First-principles data

Sr-Au-Ga compound SrAu₂Ga₃ [C2/m] by r²SCAN → worst-axis resistivity scaling figure of merit ρ0 × λ 24.2 ×10⁻¹⁶ Ω m²
TlPbI₃ (thallium lead triiodide) [Cmcm] by r2SCANh → a 4.663 Å, lattice parameter b 15.263 Å, lattice parameter c 11.875 Å [observed: a = 4.625, b = 14.885, c = 11.857 Å (diffraction, on the paper's own axes)]
TaAl₃/AlGaSb₂(001) by r2SCAN with HSE06 band edges (remark: this method failed its lab check) → n-type Schottky barrier 0.43 eV, p-type Schottky barrier 0.42 eV
ZrTe2 [C2/m] by r2SCAN+rVV10 → 4d-projected electron count per Zr site in the occupied bands 3.0, centre of gravity of the occupied Zr 4d states with respect to the Fermi energy -2.84 eV, 5s-projected electron count per Te site in the occupied bands 1.8, centre of gravity of the occupied Te 5s states with respect to the Fermi energy -11.73 eV, 5p-projected electron count per Te site in the occupied bands 4.3, centre of gravity of the occupied Te 5p states with respect to the Fermi energy -3.43 eV
La4Ag3Au [P4/mmm] by r²SCAN → N(EF) 0.77 per eV per atom
N2 Si1 [Pa-3], electrons as charge carriers by HSE06 with spin–orbit coupling → maximum power factor divided by relaxation time at 300 K 33 ×10¹⁰ W/(m K² s), maximum power factor divided by relaxation time at 600 K 100 ×10¹⁰ W/(m K² s), maximum power factor divided by relaxation time at 900 K 150 ×10¹⁰ W/(m K² s)
Ga1 In1 Se1 Te1 [P3m1] by r2SCAN+D3(BJ) → average electron effective mass 0.16 m_e
Ag1 Ge1 In1 Te4 [I-4] by HSE06 with spin–orbit coupling → intrinsic Seebeck coefficient at 600 K with DOS scattering 258 uV/K, intrinsic Seebeck coefficient at 900 K with DOS scattering 225 uV/K
Sc-Pd-Pt-Zn compound Sc₄PdPt₂Zn [R-3m] by r²SCAN → Eliashberg coupling constant λ 0.55, percentage of the electron-phonon coupling constant λ from the three lowest branches 44 %, critical temperature for superconductivity 0.92 K, Tc (anisotropic) 1.1 K, McMillan Tc 1.1 K, Allen-Dynes superconducting critical temperature 1.1 K
Sr-Ca-Au compound SrCa₅Au₆ [Cmmm] by r²SCAN → 5d-projected electron count per Au site in the occupied bands 9.9, centre of gravity of the occupied Au 5d states with respect to the Fermi energy -4.72 eV
NaInO₂ (sodium indate) [R-3m], electrons as charge carriers by r2SCAN with spin–orbit coupling → Seebeck coefficient (1e+18 cm⁻³ doping, 600 K) -430 uV/K, Seebeck coefficient (1e+19 cm⁻³ doping, 600 K) -238 uV/K, Seebeck coefficient (1e+20 cm⁻³ doping, 600 K) -84 uV/K
HfZrSbP [P-6m2] by GGA-PBEsol → lowest optical phonon frequency at Γ (imaginary shown as negative) 85.99 cm-1
As1 Bi1 O3 [P2₁/c] by r2SCAN shifted to the HSE06 gap with spin–orbit coupling → long-wavelength index of refraction 2.25, optical dielectric constant 5.08, refractive index n (λ = 589 nm) 2.38, optical anisotropy Δn in the long-wavelength limit 0.075, optical anisotropy Δn (589 nm) 0.092, Abbe number 12
ZrTiAs₂ (zirconium titanium arsenide) [P6₃mc] by r²SCAN (remark: metallic, and in good metals electrons carry most of the heat) → bulk-to-shear modulus ratio 1.67, speed of sound (longitudinal) 5.97 km s⁻¹, transverse sound velocity 3.44 km s⁻¹, average sound velocity 3.82 km s⁻¹, Debye temperature θD 428 K, theoretical minimum κL 1.0 W/(m K)
CsHoCdTe₃ (cesium holmium cadmium telluride) [Cmcm], antisite Cd on the Ho sublattice by DD-RSH-CAM (remark: further charges may be stable; 4f levels left out) → (-/+) level relative to the valence band maximum 0.45 eV, (-/+) level's depth below the conduction band minimum 2.10 eV
V3Si4Ge2 [C2] by HSE (remark: doubtful: it includes the strain energy of another functional's geometry) → ΔHf -0.4 eV/atom
Cr-Ir compound CrIr₅ [P-62m] by WC → N(E) within ~0.2 eV of EF 0.825 states/eV per atom
CsRbFe₂Br₈ (cesium rubidium iron bromide) [P-1] by r2SCAN+U+rVV10 → magnitude of the Rb quadrupole coupling constant 10.3 MHz, highest nuclear quadrupole resonance frequency of rubidium 5.55 MHz, zz component of the Fe electric-field-gradient tensor in its principal axis system -1.01 ×10²¹ V/m², iron electric field gradient (EFG) asymmetry parameter 0.79
Ti-Cr compound Ti₃Cr₂ [R-3m], at the lattice parameters of Ti₃Mo₂ by r²SCAN (remark: without LO-TO splitting) → top zone-centre optical mode 264 cm-1
Ge1 Si2 Sn1 [I-42d] by r²SCAN → D_calc 4.26 g/cm3, energy above the lowest-energy combination of other phases 99 meV/atom, cohesive energy 4.02 eV/atom
Ni2SnGe [P-6m2] by r²SCAN → zz component of the Ni electric-field-gradient tensor in its principal axis system -2.36 ×10²¹ V/m², nickel electric field gradient (EFG) asymmetry parameter 0.00, magnitude of the Ni quadrupole coupling constant 9.24 MHz, highest nuclear quadrupole resonance frequency of nickel 4.62 MHz, zz component of the Sn electric-field-gradient tensor in its principal axis system 8.50 ×10²¹ V/m², tin electric field gradient (EFG) asymmetry parameter 0.00
Pb₃Al₂F₁₂ (lead aluminum fluoride) [P2₁/c] by HSE → computed lowest direct bandgap 6.69 eV, computed Eg^SOC 6.10 eV, computed minimum direct band gap with spin-orbit coupling 6.14 eV
Mn4SiO4(TeO3)Br2 [P21/m] by r2SCAN+U+rVV10 → single-crystal elastic constant C44 7.5 GPa, single-crystal elastic constant C55 28.9 GPa, single-crystal elastic constant C66 32.4 GPa, single-crystal elastic constant C15 -9.6 GPa, single-crystal elastic constant C25 -3.8 GPa, single-crystal elastic constant C35 -5.1 GPa
MgRhP (magnesium rhodium phosphide) [Pnma] by r²SCAN → worst-axis resistivity scaling figure of merit ρ0 × λ 25.0 ×10⁻¹⁶ Ω m²
La4 Se2 Sn1 Te1 [Imma] by r2SCAN+rVV10 → single-crystal elastic constant C44 21.1 GPa, single-crystal elastic constant C55 19.9 GPa, single-crystal elastic constant C66 69.8 GPa
Ca2MnO4 [I4/mmm] by r2SCAN+U → single-crystal elastic constant C11 312 GPa, single-crystal elastic constant C12 71.0 GPa, single-crystal elastic constant C13 89.5 GPa, single-crystal elastic constant C33 303 GPa, single-crystal elastic constant C44 91.3 GPa, single-crystal elastic constant C66 89.5 GPa
B1 N2 Na3 [P2₁/c] by r²SCAN → single-crystal elastic constant C11 87.7 GPa, single-crystal elastic constant C12 47.6 GPa, single-crystal elastic constant C13 29.4 GPa, single-crystal elastic constant C22 75.2 GPa, single-crystal elastic constant C23 29.3 GPa, single-crystal elastic constant C33 86.5 GPa
Y-Co-Pd compound Y₄CoPd₃ [Pmm2] by r²SCAN → elastic shear modulus 27.6 GPa, Young's modulus E 74.2 GPa, ν 0.35, D_calc 6.97 g/cm3, bulk modulus (K) 79.8 GPa, universal anisotropy index A^U 0.68
Ir-Rh-Pt compound IrRhPt₁₀ [C2/m], (001)-plane biaxial strain: +4.5%, cell clamped out of plane by r²SCAN → average nearest-neighbor distance 2.810 Å, minimum distance from Ir to its nearest neighbors 2.799 Å, first-shell Ir bond distance (max.) 2.891 Å
BaPd₃S₄ (barium palladium sulfide) [Pm-3n] by r²SCAN → single-crystal elastic constant C11 139 GPa, single-crystal elastic constant C12 67.8 GPa, single-crystal elastic constant C44 50.7 GPa
BaSbF5 [Pbcm], (011) surface, ending in F over F, F, F and SbF, from the bulk band edges by HSE → surface electron affinity (EA) 1.3 eV
Heusler Fe₂MnSi by vdW-DF3-opt2 (remark: in its own antiferromagnetic order) → magnetization M 0.0 Bohr magnetons per atom [observed: saturation moment per atom = 0.4625 μB (2 K, spontaneous magnetization)]